KMoO<sub>6</sub>V (P2<sub>1</sub>) by HSE06 -> calculated least direct gap 3.84 eV
C<sub>5</sub>HfHoTa<sub>3</sub> (Cm) by PBE -> energy of formation -0.6 eV per atom
α-AgF2 (Pbca), sheet, 1 layer by PBE+D3(BJ) -> cleavage energy 0.6 J/m²
Ir<sub>3</sub>La<sub>4</sub> (I-43d) by PBE -> volume 26 Å³ per atom
K<sub>2</sub>BeF<sub>4</sub> (potassium fluoroberyllate) (Pnma) by r2SCAN+rVV10 -> calculated band gap 8.2 eV
ZrNF (zirconium nitride fluoride) (P2<sub>1</sub>/c) by HSE06 -> electronic permittivity 5.14, lowest optical vibration at Γ 101 cm⁻¹, highest vibration at Γ, with the longitudinal shift 842 cm⁻¹
KRh2As2 (I4/mmm) by PBEsol -> logarithmic mean energy of the phonons that couple 14.5 meV, product of λ and the phonons' mean square energy 82 meV²
BF<sub>5</sub>Fe (P4/n) by r2SCAN+U -> largest atomic moment 3.40 μB, magnetisation 0.00 T, lead of parallel spins over the best other order -19.6 meV per magnetic atom
KAuPo (I41md) by r2SCAN+rVV10 -> density 7.49 g/cm³, energy above competing phases 51 meV/atom, cohesive energy 2.93 eV/atom, states at Fermi level 0.03 per eV per atom
Pt (platinum), (001) surface, 7.8 Å film by PBEsol -> mean distance to the nearest neighbour 2.728 Å, distance between the film's outermost nuclei 5.730 Å, shortest distance between two atoms 2.728 Å
NaSbTe<sub>3</sub>Zn<sub>4</sub> (P6<sub>3</sub>mc) by r2SCAN -> net moment 0.0 μB per atom
SnTbZn (P6<sub>3</sub>mc) by r2SCAN -> energy of formation -0.6 eV per atom
NbW<sub>2</sub> (I4/mmm) by LDA -> volume 16 Å³ per atom
BrCd<sub>2</sub>Cl<sub>4</sub>Li (P3m1) by r2SCAN+D4 -> lowest optical vibration at Γ 18 cm⁻¹, highest vibration at Γ, with the longitudinal shift 457 cm⁻¹, least principal static permittivity 6.47
Si: silicon with 1 C, 2 N and 1 H added, and 1 Si removed, in charge state +1, structure 1c89d8 by PBEsol -> energy from the start -0.59 eV
LaPtAs (F-43m) by r2SCAN+D4 -> energy of formation -0.9 eV per atom
GaTa<sub>2</sub>V<sub>3</sub> (Cmcm) by r2SCAN -> volume 15 Å³ per atom
Br<sub>5</sub>Cu<sub>3</sub>Mg (Cm) by r2SCAN+rVV10 -> shear modulus 9 GPa, Young's modulus 24 GPa
GaSb (gallium(III) antimonide), -1% biaxial strain in the (001) plane by PET-MAD-S 1.6 (machine-learned potential) -> lowest optical phonon at the zone centre (negative if imaginary) 223.9 cm⁻¹
CaCu2Si2 (I4/mmm) by PBEsol -> resistivity from phonons at 300 K (in the basal plane) 9.587 μΩ cm, resistivity from phonons at 300 K (along c) 6.684 μΩ cm, electron-phonon coupling constant λ 0.262, electrons' mean free path at 300 K 14.86 nm
RbICl<sub>2</sub> (rubidium dichloroiodate) (R-3m) by r2SCAN -> mean electron mass 1.06 electron masses
PbCo2H3O2(PO4)2 (P-1) by r2SCAN+U -> density 5.00 g/cm³, energy above competing phases -2 meV/atom
YZnAsO (P4/nmm) by HSE06@PBE -> calculated band gap 1.9 eV [observed: band gap = 1.9 eV (optical)]
FeB-type titanium monosilicide (Pnma), (001) surface, 7.4 Å film by BLYP -> density of states within about 0.2 eV of the Fermi level 1.044 states/eV per atom